DFT results

Al$_{2}$Ni$_{3}$PdHf$_{2}$ [P$\bar{4}$m2, #115] by HSE06 hybrid DFT => formation enthalpy -0.70 eV atom⁻¹
SrTaO$_{2}$N (strontium tantalum oxynitride) [Pc, #7] by r2SCAN meta-GGA => ΔE$_{hull}$ 0.0 meV/atom, cohesive energy E$_{c}$ 6.72 eV atom⁻¹, D$_{calc}$ 7.93 g/cm³, energy of formation including the spin-orbit interaction -2.673 eV atom⁻¹
GaZnLa$_{3}$Se$_{7}$ [P6$_{3}$, #173] by r²SCAN+rVV10 => band-gap shift per unit pressure -77.9 meV/GPa, calculated volume deformation potential of the band gap a$_{V}$ 4.10 eV, calculated volume deformation potential of the minimum direct band gap 2.01 eV, bulk modulus 52.6 GPa
FrCaCO$_{3}$F [P$\bar{6}$2m, #189] by r2SCAN meta-GGA => electron effective mass for density of states calculations 0.49 m₀, conduction-band effective DOS at 300 K 8.7e+18 cm^-3, gap to the next-higher conduction band 0.63 eV, hole effective mass 7.8 m₀, density of states effective mass of holes 6.0 m₀, N$_{V}$ (300 K) 3.7e+20 cm^-3
lithium orthotantalate (010)/barium stannate (100) heterointerface, fit 2 by r²SCAN+rVV10 with HSE06 band edges => valence band offset E$_{v}$(film) − E$_{v}$(substrate) -0.434 eV, conduction band offset E$_{c}$(film) − E$_{c}$(substrate) 3.14 eV
Hf$_{3}$In$_{2}$S$_{6}$ [C2/m, #12] by r2SCAN meta-GGA => position of the reflectivity dip 600 nm, dip reflectance 23 %
ZnBiTe [Pmn21], on the lattice of NiBiTe by DFT (PBEsol) (remark: doubtful) => density of states N(E) averaged over approximately E$_{F}$ ± 0.2 eV 0.396 states/eV per atom
FeAsSe [P2$_{1}$/c, #14] by r²SCAN+rVV10 => calculated band gap 0.58 eV; vs observed: band gap 0.6 eV (arsenopyrite type, ceramic, thermal gap, from resistivity at 600-900 K, resistivity vs temperature)
HgSrF$_{4}$ [P4/mmm, #123] by DFT (PBEsol) => static ε$_{r}$ 9.3
InTe (indium monotelluride) [I4/mcm, #140] by WC (remark: doubtful: it includes the strain energy of another functional's geometry) => formation enthalpy -0.27 eV atom⁻¹; vs observed: formation enthalpy -71.2 kJ/mol (298.15 K, direct synthesis in a calorimetric bomb)
FeAs2 [Pnnm], S on As's site, in the growth that favours it most by r²SCAN with HSE06 band edges (remark: further charges may be stable) => defect formation energy with E$_{F}$ halfway between the VBM and CBM 0.31 eV
LaPtAuGa2 [P4/nmm], (110) surface, 6.6 Å film by DFT (PBEsol) => surface energy γ 1.26 J/m2
Zr10NbW [P-1] by HSE12s => density of states N(E) averaged over approximately E$_{F}$ ± 0.4 eV 1.141 states/eV per atom
SnNiRe [F$\bar{4}$3m, #216], fixed MnNiSn cell by PBEsol+DMFT => largest long-lived d-shell local moment in the paramagnetic state 0.116 μB, highest instantaneous on-site magnetic moment of the d electrons 1.018 μB, effective mass enhancement 1.079
NiMgLaGe$_{2}$ [P4/nmm, #129] by r2SCAN meta-GGA => real part ε$_{1}$ of the complex permittivity for 633 nm light 4.3, imaginary part of the dielectric constant at a wavelength of 633 nm 20
SrRhAs [P63/mmc], (11-20) surface, 6.2 Å film by DFT (PBEsol) => surface energy γ 1.10 J/m2